First-principles data

We ran DFT-PBE on rhombohedral GaMo₄Se₈ in #160 and found that its atomic volume is 20.9 A^3/atom. In experiments on it, the volume is 20.19 Å³/atom (30 K, diffraction).
We ran DFT-PBEsol on cubic Mg₂Sn ((001)-plane biaxial strain: +3%) and found that its lowest Γ-point phonon frequency excluding acoustic modes (imaginary reported as negative) is 175.7 cm-1.